Crystal, Symmetry, Case, Functional, Remark, Result, experiment
tetragonal Ti2Mg, #139, -, DFT-PBEsol, -, lowest optical phonon frequency at Γ (imaginary shown as negative) 150.4 cm-1, -
tetragonal Ba3SiO5(112)/rock-salt LiI(110) junction, -, -, r2SCAN+rVV10, -, d_min (film–substrate) 1.90 angstrom; dipole-induced potential shift at the interface -2.69 eV, -
orthorhombic NaTiVS3, #63, -, DFT (r2SCAN), -, atomic volume 18.6 A^3/atom, -
monoclinic Ag2Al2SeS3, #5, "(110) face, terminated by Ag over S and Ag, from the bulk band edges", hybrid DFT (HSE06), -, surface ionization potential 6.39 eV, -
cubic ZnS(110)/orthorhombic KAuO2(011) junction, -, -, r2SCAN+rVV10, -, W_sep 0.42 J/m2; d_min (film–substrate) 2.04 angstrom; dipole-induced potential shift at the interface 0.93 eV, -
wurtzite BP, #186, -, r2SCAN+D3(BJ), -, "lowest optical phonon frequency at Γ (imaginary shown as negative) 223.4 cm-1; average ε∞ 8.674; n_avg (long-wavelength limit, mean over directions) 2.945; Δn (ne − no) 0.085", "BP (F-43m): refractive index = 2.98 (single crystal, Brewster angle at 778 nm); BP (zincblende, F-43m): electronic permittivity = 8.6"
Rb2Pd3S4, Fmmm, at 300 K, DFT (r2SCAN), -, third-order force as a percentage of the second-order force for classical thermal displacements 21; four-phonon percentage of the total scattering rate of heat-carrying phonons 17; percentage contribution of tunneling to thermal conductivity 4, -
rhombohedral CoMnO3, #148, -, SevenNet-l3i5 (machine-learned potential), without LO-TO splitting, highest optical phonon frequency at Γ 528 cm-1, -
TiFe6Ga, Cmmm, -, DFT (r2SCAN), -, DOS at EF 0.40 per eV per atom, -
tetragonal Ga4GeSb2Se, #121, -, r2SCAN+rVV10, -, Vzz(Ga) 10.1 ×10²¹ V/m²; asymmetry parameter of the electric field gradient at Ga 0.52; magnitude of the Ga quadrupole coupling constant 41.7 MHz; highest-frequency Ga NQR line 21.8 MHz; Vzz(Ge) -1.47 ×10²¹ V/m²; asymmetry parameter of the electric field gradient at Ge 0.00, -
tetragonal Pt2CdZn, #123, -, DFT (r2SCAN), -, mean Bader atomic volume of platinum 18.9 Å^3; mean Bader atomic volume of cadmium 14.6 Å^3; mean Bader atomic volume of zinc 9.9 Å^3, -
monoclinic LuY3O6, #5, "substitutional Cl impurity at the O site, Wyckoff site 4c, atomic coordinates 0.14, 0.38, 0.26", r2SCAN with HSE06 band edges, further charges may be stable, unpaired electron count at charge +1 0.00; unpaired electron count at charge 0 1, -
bcc Mo(110)/hexagonal SrPd5(10-10) junction, -, -, r2SCAN+rVV10, -, W_sep 4.36 J/m2; d_min (film–substrate) 2.54 angstrom; Φ(Mo) − Φ(SrPd5) -0.684 eV, -
AgRh2F12, P-1, -, r2SCAN+rVV10, -, mean Bader atomic volume of silver 14.9 Å^3; mean Bader atomic volume of rhodium 9.5 Å^3; mean Bader atomic volume of fluorine 13.5 Å^3, -
inverse Heusler Fe2CoSi, F-43m, "(100) surface, ending in half a plane of FeSi over FeCo", DFT (r2SCAN), -, WF 4.33 eV, -
spinel ZnIn2S4, -, S on the Zn site, r2SCAN with HSE06 band edges, further charges may be stable, charge-state transition level (2+/+) referenced to the VBM 0.67 eV; charge-state transition level (2+/+) under the CBM 1.69 eV; charge-state transition level (+/0) referenced to the VBM 0.87 eV; charge-state transition level (+/0) under the CBM 1.49 eV; charge-state transition level (0/-) referenced to the VBM 1.58 eV; charge-state transition level (0/-) under the CBM 0.78 eV, -